C9H9FN2O (P-1, 44 atoms per cell, 296 K, diffraction) by measurement -> unit cell volume 432.5 Å³, or 9.83 Å³ per atom
C10H7F2MnO2 (P-1, Z = 2, 113 K, diffraction) by measurement -> unit cell volume 473.7 Å³, or 10.77 Å³ per atom
SmCuSn (CaIn2 type, P63/mmc, 6 atoms per cell) by measurement -> unit cell volume 134 Å³, or 22.33 Å³ per atom
BaF2 (cubic, Fm-3m, 12 atoms per cell, 300 K) by measurement -> unit cell volume 238.3 Å³, or 19.86 Å³ per atom
BaMnSb2 (I4/mmm, 16 atoms per cell, diffraction) by measurement -> unit cell volume 499.5 Å³, or 31.22 Å³ per atom
Gd3Fe5O12 (garnet, Ia-3d, Z = 8, X-ray diffraction) by measurement -> unit cell volume 1927 Å³, or 12.05 Å³ per atom
SrNb6O16 (Amm2, 46 atoms per cell, powder X-ray diffraction) by measurement -> unit cell volume 595.6 Å³, or 12.95 Å³ per atom
FeCl2 (lawrencite, rhombohedral, R-3m, hexagonal axes, 9 atoms per cell) by measurement -> unit cell volume 196.5 Å³, or 21.84 Å³ per atom
LiNO3 (calcite type (NaNO3 structure), hexagonal cell, R-3c, hexagonal axes, Z = 6, 293 K) by measurement -> unit cell volume 289.9 Å³, or 9.66 Å³ per atom
LiIn (NaTl type, Fd-3m, Z = 8, 300 K, neutron diffraction) by measurement -> unit cell volume 314.6 Å³, or 19.66 Å³ per atom
NaPb3 (Pm-3m, Z = 1, diffraction) by measurement -> unit cell volume 115.7 Å³, or 28.93 Å³ per atom
Si3N4 (nierite (α), P31c, 28 atoms per cell, electron diffraction) by measurement -> unit cell volume 291.1 Å³, or 10.39 Å³ per atom
Ca2CoSi2O7 (P-421m, 24 atoms per cell, diffraction) by measurement -> unit cell volume 309 Å³, or 12.87 Å³ per atom
AlP (zinc blende, F-43m, 8 atoms per cell) by measurement -> unit cell volume 159.2 Å³, or 19.90 Å³ per atom
ZnFe2As2H2O10 (P21/c, 34 atoms per cell, diffraction) by measurement -> unit cell volume 372.1 Å³, or 10.94 Å³ per atom
TaS2 (6R, R3m, hexagonal axes, 18 atoms per cell) by measurement -> unit cell volume 345.3 Å³, or 19.18 Å³ per atom
C7H4AgN4 (P-1, Z = 2, 293 K, diffraction) by measurement -> unit cell volume 375 Å³, or 11.72 Å³ per atom
P2O5 (R3c, hexagonal axes, Z = 12, diffraction) by measurement -> unit cell volume 1226 Å³, or 14.59 Å³ per atom
SiC (15R, R3m, hexagonal axes, Z = 15) by measurement -> unit cell volume 310.7 Å³, or 10.36 Å³ per atom
Li3V2P3O12 (P21/c, Z = 4, 290 K, diffraction) by measurement -> unit cell volume 893.4 Å³, or 11.17 Å³ per atom
Tm2Ru2O7 (pyrochlore, Fd-3m, 88 atoms per cell) by measurement -> unit cell volume 1029 Å³, or 11.69 Å³ per atom
Mn3P (I-4, Z = 8, diffraction) by measurement -> unit cell volume 388.2 Å³, or 12.13 Å³ per atom
C6H15O4N2Br (P21, Z = 2, 299 K, diffraction) by measurement -> unit cell volume 551.1 Å³, or 9.84 Å³ per atom
CeAl2 (cubic Laves, Fd-3m, Z = 8, 298 K, X-ray diffraction) by measurement -> unit cell volume 522.6 Å³, or 21.78 Å³ per atom
PbTiO3 (tetragonal perovskite, P4mm, Z = 1, 298 K) by measurement -> unit cell volume 63.13 Å³, or 12.63 Å³ per atom
ThSe (NaCl type, Fm-3m, 8 atoms per cell) by measurement -> unit cell volume 202.8 Å³, or 25.35 Å³ per atom
K2PdCl4 (P4/mmm, Z = 1, diffraction) by measurement -> unit cell volume 203.8 Å³, or 29.11 Å³ per atom
USi2Rh2 (I4/mmm, Z = 2, diffraction) by measurement -> unit cell volume 161 Å³, or 16.10 Å³ per atom
NbFeF6 (R-3, hexagonal axes, 24 atoms per cell, diffraction) by measurement -> unit cell volume 356.5 Å³, or 14.85 Å³ per atom
Nd2Si2O7 (P212121, Z = 4, diffraction) by measurement -> unit cell volume 609.1 Å³, or 13.84 Å³ per atom
BaPrSn2S6 (Pmc21, 40 atoms per cell, 293 K, diffraction) by measurement -> unit cell volume 960.6 Å³, or 24.01 Å³ per atom
Cs2AgYCl6 (elpasolite (cubic K2NaAlF6 type), Fm-3m, Z = 4, powder X-ray diffraction) by measurement -> unit cell volume 1223 Å³, or 30.57 Å³ per atom